DFT results

LaCoP [I4₁md], (001) biaxial strain, ε = -1.6% by r²SCAN -> lowest optical phonon frequency at Γ (imaginary shown as negative) 86.01 cm-1
PdSnS₄ [P2/m] by r2SCAN+rVV10 -> effective hole mass along a direction tilted 3° from the c axis 0.33 m_e, hole effective mass mh* at 3° from the (100) normal 2.1 m_e, hole effective mass along b 2.4 m_e
Cr₅Fe₃(010) surface [Cmmm], 7.9 Å thick layer by GGA-PBEsol (remark: doubtful: the cells may be in different spin or electronic states, so their differences needn't come from the stated change) -> surface energy 3.3 J/m²
MnZrS3 [P21/m] by GGA-PBEsol -> lattice parameter a 6.981 Å, unit-cell edge length b 3.534 Å, c-axis lattice parameter 7.247 Å, density 4.516 g/cm3, mean distance to the closest neighbouring atom 2.472 Å, β angle of the conventional unit cell 94.46 degrees
perfluoronaphthalene (C₁₀F₈) by HISS (remark: doubtful) -> hole effective mass (harmonic mean over directions) 6.228 m_e
Hf₂AlB₆ [P6/mmm] by r²SCAN -> average Hf Bader charge 1.66 e, average Al Bader charge 2.35 e, average B Bader charge -0.95 e
monolayer SnS on Ti(10-11) by r2SCAN+rVV10 (remark: the sheet didn't stay whole) -> unrelaxed interfacial cleavage energy 5.13 J/m², contact work function 4.15 eV, ΔE_vac on adding the sheet 0.218 eV
defect chalcopyrite HgAl₂Se₄ by r2SCAN with HSE06 band edges -> p-type pinning energy E_pin(p) − E_VBM 0.81 eV, n-type pinning energy below the conduction band minimum 0.11 eV
Mg2In8Al [P4/mmm] by r²SCAN -> hyperbolic window width 0.00 eV, mean imaginary dielectric constant ε₂ due to interband transitions at wavelengths of 800 to 2500 nm 81
Ag₂CuRhO₄ [P2/m] by r²SCAN -> paramagnetic Curie temperature θp 188 K
Rb₂SeCl₆ [Fm3̄m] by r2SCAN+rVV10 (remark: without LO-TO splitting) -> ω_max(Γ) 291 cm-1
Rb₄K₂BiAs [P6̄m2] by r2SCAN+rVV10 -> hole effective mass mh* in the (001) plane 2.9 m_e, mh* along c 3.7 m_e
NbMo4 [I4/m], (100) surface, 7.1 Å film by SCAN+rVV10 -> WF 4.3 eV
SrCrO4 [Cmcm] by r²SCAN -> computed band gap Eg 2.8 eV; vs measured: SrCrO4 (P21/c): band gap 2.44 eV (powder, UV-visible diffuse reflectance)
Ge₀.₂₈Te₀.₂₈Se₀.₂₅Sb₀.₁₉ glass by r2SCAN+rVV10 (remark: a learned potential made the glass) -> harmonic specific heat at 100 K 0.194 J/g·K, harmonic specific heat at 150 K 0.222 J/g·K, harmonic specific heat at 200 K 0.234 J/g·K, harmonic specific heat at 250 K 0.240 J/g·K, harmonic specific heat at room temperature 0.244 J/g·K, harmonic specific heat at 400 K 0.247 J/g·K
Li₆Tl₃In [P2₁/m] by r²SCAN -> per-atom electron population of the occupied Tl(6s) states 1.5, EF-referenced center of mass of the occupied Tl 6s partial DOS -6.51 eV, per-atom electron population of the occupied Tl(6p) states 2.4, EF-referenced center of mass of the occupied Tl 6p partial DOS -1.93 eV, per-atom electron population of the occupied In(5s) states 1.4, EF-referenced center of mass of the occupied In 5s partial DOS -5.28 eV